Computed values

DFT-r2SCAN gives Ba2B10O17 [P-1] a computed band-gap energy of 6.5 eV.
G0W0 with spin-orbit coupling predicts that Ga4SnSb2Te [#82] has a computed band-gap energy of 0.4 eV.
DFT-HSE06 gives CsAg(NO3)2 [#12] a computed band-gap energy of 4.5 eV.
DFT-PBEsol gives Pt2Al3 [#139] a computed band-gap energy of 0.0 eV.
DFT-r2SCAN predicts that Nb5Ga2Sn [#69] has a computed band-gap energy of 0.0 eV.
DFT-r2SCAN gives La3Si4 [#71] a computed band-gap energy of 0.0 eV.
DFT-r2SCAN gives LaMg3Ir [#11] a computed band-gap energy of 0.0 eV.
DFT-HSE06 predicts that Sr2TiGeO6 [#225] has a computed band-gap energy of 4.4 eV.
DFT-r2SCAN gives Ba3Ni2O5 [#65] (lattice parameters set to Sr3Ni2O5 values) a computed band-gap energy of 0.0 eV.
DFT-PBEsol gives Li2GeTe3 [#44] a computed band-gap energy of 0.0 eV.
DFT-HSE06 predicts that Ac4O2Se3F2 [P-3m1] has a computed band-gap energy of 3.3 eV.
GW (G0W0 from HSE06) predicts that AgSbTeS [#62] (start: HSE06) has a computed band-gap energy of 1.8 eV.
DFT-r2SCAN predicts that DyErCu2O2Se2 [#99] (remark: 4f levels left out) has a computed band-gap energy of 1.7 eV.
DFT-HSE06 gives RbCoNpN3 [#2] a computed band-gap energy of 1.0 eV.
DFT-HSE06 gives MgRhAu [#63] a computed band-gap energy of 0.0 eV.
DSH predicts that AgAlS2 [#156] (sheared by +3.38% between the [0001] and [11-20] axes) has a computed band-gap energy of 3.0 eV. In the lab, unstrained AgAlS2 (I-42d) shows a band gap of 3.13 eV (single crystal, room-temperature gap).